formula  expt.  functional  lattice parameter a [Å]  cell length b [Å]  lattice parameter c [Å]
kagome-staircase nickel orthovanadate  a = 5.932, b = 11.385, c = 8.239 Å (powder, 299 K, X-ray diffraction, on the paper's own axes)  LDA  5.724  11.188  8.006